DFT results

- trigonal Al6P2AsSb3 in P3m1, Sn_Sb center (site 1 of 3), sublattice concentration 1/12: rSCAN (remark: doubtful: it includes the strain energy of another functional's geometry) substitution energy 1.16 eV
- orthorhombic La4Ir3Ga in Pmm2: r2SCAN mean interband ε2 from 800 to 2500 nm 38
- α-Si3N4, Rh_Si center, 6c (0.08, 0.51, 0): DD-RSH-CAM transition level above valence band (+1/0) 1.94 eV, transition level below conduction band (+1/0) 5.36 eV, transition level above valence band (0/-1) 2.99 eV, transition level below conduction band (0/-1) 4.30 eV, transition level above valence band (-1/-2) 4.62 eV, transition level below conduction band (-1/-2) 2.67 eV
- BaSrPb2Zn2N4 in Amm2: r2SCAN density 6.925 g/cm³, mean distance to the nearest neighbour 2.014 Å, lattice constant a 5.727 Å, lattice constant b 5.728 Å, lattice constant c 12.08 Å, mean distance from the Pb site to its first shell of neighbours 2.665 Å
- CaLa3S4 in Cmmm: r2SCAN (remark: metallic, and in good metals electrons carry most of the heat) bulk over shear modulus 1.79, longitudinal sound speed 5.28 km/s, transverse sound speed 2.99 km/s, mean sound speed 3.32 km/s, Debye temperature 338 K, minimum lattice thermal conductivity 0.73 W/(m K)
- orthorhombic NiRu3Co2 in Amm2, under biaxial strain of +4.5% in the (100) plane: PET-OMat-S (machine-learned potential) volume 13.1 Å³ per atom
- trigonal ZrHfNbN3 in P3m1, under biaxial strain of -2.25% in the (0001) plane: r2SCAN+SOC (remark: doubtful) energy relative to the unstrained cell 17.45 meV/atom
- Cu2O(SeO4) in C2/c: r2SCAN+U nearest neighbours (Se–O) 1.62 Å, nearest neighbours (Cu–O) 1.96 Å
- tetragonal Fe4Cd3Ge in P4/mmm: PET-OMat-S (machine-learned potential) bulk modulus 75 GPa
- triclinic Cs2Fe(SO4)2·2H2O in P-1: r2SCAN+U nearest neighbours (H–O) 0.97 Å, nearest neighbours (S–O) 1.46 Å, nearest neighbours (Fe–O) 2.09 Å, nearest neighbours (Cs–O) 3.11 Å
- Mg2NiPdAs2 in Ibam: r2SCAN quadrupole coupling size (Ni) 13.0 MHz, highest NQR line (Ni) 7.28 MHz, field gradient Vzz (As) -8.19 ×10²¹ V/m², field gradient's asymmetry (As) 0.01, quadrupole coupling size (As) 61.6 MHz, highest NQR line (As) 30.8 MHz
- Fe2NiGa inverse Heusler alloy: TPSS theoretical band gap 0.00 eV
- SnSbBS4 in P21, (100) surface, ending in half a plane of S over B, from the bulk band edges: HSE06 surface ionization energy 6.05 eV
- tetragonal MgY4Te5 in I4/m, (001)-oriented surface, 9.1 Å slab: PBEsol surface energy 0.47 J/m²
- triclinic Ag2CrBr6 in P-1: r2SCAN+U+rVV10 electrons per atom (filled shells, Ag 4d) 9.8, band centre from the Fermi level (filled shells, Ag 4d) -2.90 eV, electrons per atom (filled shells, Cr 3d) 4.5, band centre from the Fermi level (filled shells, Cr 3d) -2.87 eV, electrons per atom (filled shells, Br 4p) 5.4, band centre from the Fermi level (filled shells, Br 4p) -2.64 eV
- PbMg7S6Se2 in P3m1: LDA (remark: doubtful: it includes the strain energy of another functional's geometry) formation energy -1.28 eV per atom
- tetragonal Sr3Fe2O5Cl2 in I4/mmm: r2SCAN Neel temperature 550 K, mean field temperature 1160 K, Curie Weiss temperature -1180 K, magnon bandwidth 128 meV, fastest magnon speed 46 km/s, slowest magnon speed 0.80 km/s; vs expt.: Néel temperature = 590 K (by neutron diffraction, on a powder)
- tetragonal Nb4TaC5 in I4/m: MS0 (remark: doubtful: it includes the strain energy of another functional's geometry) formation energy -0.50 eV per atom
- Zr4Sn in Imma: r2SCAN width of hyperbolic range 0.00 eV, mean interband ε2 from 800 to 2500 nm 49
- BaEu2PtO5 in P-4b2: r2SCAN permittivity at 633 nm (ε1) 4.8, permittivity at 633 nm (ε2) 0.63
- tetragonal La4Sn2Sb in I-42d: r2SCAN mean Bader charge (La) 1.36 e, mean Bader charge (Sn) -1.84 e, mean Bader charge (Sb) -1.74 e
- monoclinic SnP4 in P21/c: r2SCAN states at Fermi level with spin-orbit coupling 0.18 per eV per atom
- Ca2Pd4Ga3Si in P-4m2: r2SCAN states at the Fermi level per eV per atom of its element (Ca 3d) 0.45, states at the Fermi level per eV per atom of its element (Pd 4d) 0.30, states at the Fermi level per eV per atom of its element (Ga 4s) 0.067, states at the Fermi level per eV per atom of its element (Ga 4p) 0.60, states at the Fermi level per eV per atom of its element (Si 3p) 0.51
- Cmcm SrSn(010) on P3221 SiO2(01-11): r2SCAN+rVV10 with HSE06 band edges (remark: this method failed a lab check: a barrier's change between two metals on one substrate) electron barrier 3.59 eV, hole barrier 4.27 eV